ZrAgAl (space group Imma) by PET-MAD-S 1.6 (machine-learned potential) -> V/N 18.0 A^3/atom
ScPtGaGe (space group Amm2) by r2SCAN meta-GGA -> V/N 16.9 A^3/atom
Hg2SnI2 (space group Cmmm) by r2SCAN+rVV10 -> V/N 36.0 A^3/atom
V$_5$FeRu$_2$ (space group I4/mmm) by r2SCAN meta-GGA -> V/N 13.0 A^3/atom
Ba$_2$LuO$_3$(O$_2$) (space group P2$_1$/c) by r2SCAN meta-GGA -> V/N 17.1 A^3/atom
CsTlY$_2$Se$_4$ (space group P-6m2) by DFT (PBEsol) -> V/N 29.5 A^3/atom
tetragonal CsPb$_2$Br$_5$ (space group I4/mcm) by BLYP -> V/N 41.7 A^3/atom
CdBe$_6$S$_7$ (space group R3m) by DFT (PBEsol) -> V/N 15.4 A^3/atom
wurtzite lithium chloride by r2SCAN meta-GGA -> V/N 20.3 A^3/atom [experiment: LiCl (Fm-3m): volume 17.00 Å³/atom (diffraction)]
CePdIn (space group P-62m) by r2SCAN meta-GGA -> V/N 23.4 A^3/atom [experiment: volume 22.95 Å³/atom (293 K, diffraction)]
Sc$_5$IrIn$_4$ (space group P4/mmm), -1% biaxial strain in the (001) plane by DFT (PBEsol) -> V/N 20.5 A^3/atom
Mg$_2$BeCd$_3$Te$_6$ (space group P3m1), -1% biaxial strain in the (0001) plane by HSE06 hybrid DFT -> V/N 32.2 A^3/atom